Simulation summary

Within r2SCAN+U, Mg2CrV3O8 (magnesium chromium vanadium oxide) [R-3] (600 K) is found to have a median heat-carrier MFP of 58 nm, a median velocity of the phonons responsible for heat conduction of 4.1 km/s and a median relaxation time τ of the heat carriers of 10 ps.
MgLa2 intermetallic [I4/mmm] was studied in WC, where its ab-plane ρ × λ equals 10.22 10⁻¹⁶ Ω m² and its c-axis resistivity–mean free path product equals 16.61 10⁻¹⁶ Ω m².
Within DFT (r2SCAN), Mn3Ru intermetallic [Cmcm] is found to have an elastic constant C11 of 209 GPa, an elastic constant C12 of 100 GPa, an elastic constant C13 of 83.9 GPa, an elastic constant C22 of 220 GPa, an elastic constant C23 of 42.9 GPa and an elastic constant C33 of 252 GPa.
La2H4S [R-3m] was studied in DFT (r2SCAN), where its heat of formation equals -1.20 eV atom⁻¹.
Sn3TiTe3S5 [Pm] was studied in rVV10, where its average volume per atom equals 27.0 A^3/atom.
Within DFT (r2SCAN), Ti4Ni4Ge7 (titanium nickel germanide) [I4/mmm] is found to have an average Bader volume of Ti of 10.9 Å³, an average Bader volume of Ni of 11.8 Å³ and an average Bader volume of Ge of 17.0 Å³.
Within hybrid DFT (HSE06), orthorhombic SnWO4 (remark: without LO-TO splitting) is found to have a maximum zone-center phonon frequency (no LO-TO splitting) of 999 1/cm. Measurements on SnWO4 (Pnna) find a highest zone-centre phonon of 778 cm⁻¹ (powder, micro-Raman spectroscopy).
Within r2SCAN+DMFT at 600 K, Nb2Mn3Ni3Li4O16 [P1] (double counting: following, bands: r2scan, kelvin: 600) is found to have a percentage of magnetic-ion-derived states at the poorer edge of the DMFT gap E_g, reported as 0 if E_g is zero or set by a wide band of 38 %.
Sr2Cu2SeSF2 [P4mm] was studied in DFT (r2SCAN), where its Kurtz–Perry effective second-harmonic generation coefficient d_KP equals 0.31 pm/V, its largest second-harmonic generation d coefficient for all-parallel polarisations equals 0.71 pm/V and its Miller's delta equals 0.004 pm/V.
Within r2SCAN+rVV10, C6H12CuN2O8 [Fdd2] is found to have an elastic constant C11 of 32.1 GPa, an elastic constant C12 of 18.8 GPa, an elastic constant C13 of 17.8 GPa, an elastic constant C22 of 50.7 GPa, an elastic constant C23 of 15.1 GPa and an elastic constant C33 of 79.7 GPa.
Ba2Ta6O15(SeO3)2 [C2/m] was studied in DFT (r2SCAN), where its largest phonon frequency in the Brillouin zone equals 1014 1/cm, its highest long-wavelength LO phonon frequency ω_LO equals 1013 1/cm, its first moment of the normalized phonon density of states equals 353 1/cm, its first-moment Debye temperature equals 677 K, its largest phonon band gap equals 14 1/cm and its vibrational zero-point energy equals 65.7 meV atom⁻¹.
Ca3SbBO3 [P6_3/mmc] was studied in DFT (r2SCAN), where its average Bader charge of Ca equals 1.52 e, its average Bader charge of Sb equals -2.09 e, its average Bader charge of B equals 2.41 e and its average Bader charge of O equals -1.63 e.
The (101) surface of NbGaSi [Cmcm] was studied in DFT (r2SCAN), where its work function equals 4.26 eV.
Within DD-RSH-CAM, O on F's site in alpha-AlF3 [R-3c] is found to have a ZPL energy for hole capture by the -1 charge state of 9.00 eV, a relaxation energy E_rel (hole capture, initial charge -1) of 2.09 eV, a mean phonon energy E_ph for capture of a hole by the -1 charge state of 84 meV, a lower bound on the electron–phonon coupling strength (Huang–Rhys S) for hole capture at defect charge -1 of 24.8, a crossing-point barrier for nonradiative multiphonon hole capture by the center in charge state -1 of 5.73 eV and a vertical emission energy for radiative hole capture by the -1 state of 6.91 eV.
FrMnTe2 (francium manganese telluride) [C2/c] was studied in r2SCAN+rVV10, where its magnetic moment at the Mn site equals 3.98 μB and its magnetic moment at the Te site equals -0.10 μB.
Li2SrUCl8 [Cmmm] was studied in r2SCAN+U, where its spacing between the uppermost valence band and the next one of like spin equals 0.08 eV and its energy spacing ΔE between the α- and β-spin valence-band tops equals 0.92 eV.